Sr2BN2Br (R-3m); DFT-r2SCAN; second-order elastic constant C11: 84.4 GPa; second-order elastic constant C12: 38.0 GPa; second-order elastic constant C13: 30.3 GPa; second-order elastic constant C33: 77.4 GPa; second-order elastic constant C44: 11.4 GPa; second-order elastic constant C14: 3.6 GPa
In2CuF8 (C2/m, no. 12); DFT-r2SCAN; electron DOS mass mde: 5.8 m0; effective density of states in the conduction band at 300 K: 3.5e+20 cm^-3; separation between the lowest conduction band and the next one of the same spin: 1.11 eV; hole effective mass: 4.2 m0; effective hole mass for density of states calculations: 6.8 m0; Nv at 300 K: 4.4e+20 cm^-3
MgH4C4O6(1 1 -1) (C2/c, no. 15), terminated by MgH over 2 O; DFT-r2SCAN; E_surf: 0.50 J m⁻²
boric oxide-I; DFT-r2SCAN; volume: 9.2 Å^3/atom [experiment: volume 9.05 Å³/atom (diffraction)]
ZnPt2Y6 (Immm, no. 71); DFT-r2SCAN; free-carrier plasma frequency: 1.71 eV; rms Fermi velocity ⟨v_F²⟩^(1/2): 1.73 ×10⁵ m/s; resistivity–mean free path product (ρλ): 32.1 ×10⁻¹⁶ Ω m²; minimum unscreened plasma frequency: 1.68 eV; Drude plasma energy (maximum over directions): 1.74 eV; ρλ product along the best axis: 31.2 ×10⁻¹⁶ Ω m²
Mo2WS6 (Cm, no. 8), freestanding sheet, number of layers: 1; r2SCAN+D3(BJ); cleavage energy Ecl: 0.45 J m⁻²
V2TaSiC4 (P3m1, no. 156), pressure: 4.5 GPa; DFT-HSE06; volume: 11.4 Å^3/atom
Ta2HfN (P4/nmm, no. 129), pressure: 4 GPa; PET-OMat-S (machine-learned potential); wavenumber of the lowest-lying optical phonon at the Brillouin zone centre (negative if imaginary): 74.67 cm⁻¹
MoCr, (110) film, about 10 Å thick; v2-sregTM; average DOS within approximately ±0.2 eV of the Fermi level: 0.901 states/eV per atom
NbRuCo2 (P4/mmm), +1.5% shear strain between [001] and [110]; PET-MAD-S 1.6 (machine-learned potential); wavenumber of the lowest-lying optical phonon at the Brillouin zone centre (negative if imaginary): 147.1 cm⁻¹
Mn4MoTa (F-43m, no. 216); DFT-r2SCAN; highest spin moment in any atom-centred sphere: 2.90 μ_B; energy of the most stable non-altermagnetic spin configuration with respect to the most stable altermagnetic one: -8.4 meV per magnetic atom
ZnY8Se4S3 (R-3m, no. 166); DFT-r2SCAN; resistivity × MFP, worst axis: 29.9 ×10⁻¹⁶ Ω m²
Ga2Y4O (I4/mmm, no. 139); DFT-r2SCAN; hyperbolic bandwidth: 0.00 eV; chroma C*: 5; perceptual lightness L*: 74; CIE a*: 2; b*: 5; smallest principal plasma frequency ħω_p: 1.46 eV
C7H13CoN6 (P21/m); r2SCAN+rVV10; electric field gradient (EFG) Vzz at cobalt nuclei: 1.20 ×10²¹ V/m²; Co-site field-gradient asymmetry parameter: 0.66; magnitude of the Co quadrupole coupling constant: 12.2 MHz; highest ν_NQR(Co): 2.50 MHz
Sc3BiS6 (P21/m, no. 11), n-type conduction; HSE06 + spin-orbit coupling; S (300 K, doping 1e+18 cm⁻³): -530 μV K⁻¹; S (300 K, doping 1e+19 cm⁻³): -334 μV K⁻¹; S (300 K, doping 1e+20 cm⁻³): -155 μV K⁻¹; S (300 K, doping 1e+21 cm⁻³): -32 μV K⁻¹
C38H40Cl6N6O2S2 (P-1, no. 2), pressure: 2 GPa; DD-r2SCANH; calculated VBM–CBM gap: 1.11 eV
ZnCuMg5 (P4/mmm, no. 123); DFT-r2SCAN; resistivity × MFP, worst axis: 11.9 ×10⁻¹⁶ Ω m²
2H-WSe2 (P63/mmc); r2SCAN + spin-orbit coupling (remark: The undoped crystal's own electrons and holes change the coefficient by 10 μV/K or more up to 10¹⁸ per cm³ at 900 K, and the second set's often at heavier doping and lower temperature too. Those values hang on the gap, and on giving electrons and holes the same relaxation time. r2SCAN usually makes a gap too narrow. HSE06 gives these bands a gap of 1.40 eV); intrinsic conductivity per unit relaxation time (σ/τ) at T = 600 K: 0.00029 ×10¹⁸ per Ω m s; intrinsic conductivity per unit relaxation time (σ/τ) at T = 900 K: 0.018 ×10¹⁸ per Ω m s
GaRuSc2 (P4/mmm, no. 123); DFT-r2SCAN; ε′(633 nm): 2.5; imaginary part of the relative permittivity at 633 nm: 18
Fe2Sr2NaN3 (C2/c, no. 15); DFT-HSE06; calculated VBM–CBM gap: 1.68 eV
K4(H2P2O7)2·H2O (C2/c, no. 15); DFT-r2SCAN; formation energy per atom: -2.03 eV/atom
HfPtAl (P-62m); DFT-r2SCAN; imaginary part of the interband dielectric function at 0.5 eV: 41; imaginary part of the interband dielectric function at 0.75 eV: 35; imaginary part of the interband dielectric function at 1 eV: 37; imaginary part of the interband dielectric function at 1.25 eV: 20; imaginary part of the interband dielectric function at 1.5 eV: 28; imaginary part of the interband dielectric function at 2 eV: 22
LaAuZn4 (Cmcm); DFT-r2SCAN; CIE L*: 83; a*: 3; CIELAB b*: 3; C*ab: 5
C22H12N2O2S (P-1), at 0.5 GPa; HSE06+D3(BJ); calculated minimum direct band gap: 1.477 eV